Q: What does r²SCAN give for LiSrLuS3 (space group C2/m)?
A: The G-modulus is 39.5 GPa, the Young modulus is 97.5 GPa, the transverse contraction ratio is 0.23, the ρ_calc is 4.63 g cm⁻³, the hydrostatic bulk modulus is 60.8 GPa and the universal elastic anisotropy index is 0.08.

Task: estimate the r²SCAN result for NiAsP (space group No. 31) (remark: metallic, and in good metals electrons carry most of the heat).
Answer: K/G 1.74, v_l 6.32 km/s, transverse elastic wave velocity v_t 3.61 km/s, mean sound speed 4.01 km/s, Debye temperature 484 K and κ_min 1.2 W/m·K

Task: estimate the r²SCAN result for permingeatite (Cu3SbSe4).
Answer: lowest optical phonon frequency at Γ (imaginary shown as negative) 60.38 cm^-1, directionally averaged lattice thermal conductivity κ_L at 300 K 4.737 W/m·K, lattice thermal conductivity κ_⊥ (normal to c) at 300 K 4.949 W/m·K, κ_L along the c axis at 300 K 4.312 W/m·K and κ_l,avg (300 K, no isotope scattering) 4.774 W/m·K
When it is measured, the thermal conductivity is 2.91 W/(m K) (polycrystal, 300 K), the thermal conductivity is 3 W/(m K) (stannite type, 298 K) and the thermal conductivity is 3 W/(m K).

Q: What does r2SCAN+rVV10 with HSE06 band edges give for InP(100) on Sr2In2O5(100)?
A: The valence band offset (film relative to the substrate) is 0.16 eV and the conduction band offset (film relative to the substrate) is -0.76 eV.

Task: estimate the r2SCAN+rVV10 result for TiAl3(101) grown on CaSO4(001) (remark: this method failed a lab check: work of separation).
Answer: W_sep 0.437 J m-2

Q: What does mBEEF give for a neutral Si vacancy in inverse Heusler Fe2CoSi (space group F-43m) (32-atom cell, from the pure elements) (remark: doubtful: it includes the strain energy of another functional's geometry)?
A: The energy of formation is 4.19 eV.

Q: What does r²SCAN give for Y2ScZr (space group No. 99)?
A: The average Bader volume per Y atom is 28.3 Å^3, the average Bader volume per Sc atom is 20.0 Å^3 and the average Bader volume per Zr atom is 36.7 Å^3.

Q: What does r²SCAN give for Ag4TeS4 (space group No. 87)?
A: The ε_2 at 3 eV excluding the intraband (Drude) term is 8.0 and the ε_2 at 5 eV excluding the intraband (Drude) term is 4.6.

Q: What does r²SCAN give for LaAgZnGe2 (space group I-4m2)?
A: The distance between nearest germanium atoms is 2.50 angstrom, the minimum silver–germanium bond distance d_min is 2.62 angstrom, the minimum zinc–germanium bond distance d_min is 2.62 angstrom and the minimum lanthanum–germanium bond distance d_min is 3.31 angstrom.

Task: estimate the r2SCAN+rVV10 result for non-crystalline La34.4Si4.7O60.9 (remark: a learned potential made the glass).
Answer: clamped-ion relative permittivity 4.11 and zero-frequency dielectric constant 24.8

Q: What does GGA-PBEsol give for InAl3As3Sb (space group P3m1)?
A: The lowest optical phonon frequency at Γ (imaginary shown as negative) is 39.80 cm^-1, the directionally averaged lattice thermal conductivity κ_L at 300 K is 17.90 W/m·K, the lattice thermal conductivity κ_⊥ (normal to c) at 300 K is 21.18 W/m·K, the κ_L along the c axis at 300 K is 11.34 W/m·K and the κ_l,avg (300 K, no isotope scattering) is 17.99 W/m·K.

Q: What does GGA-PBEsol give for MgIrSn2 (space group No. 63) (-1.5% axial strain in the [001] direction)?
A: The mean atomic volume is 20.1 Å^3/atom.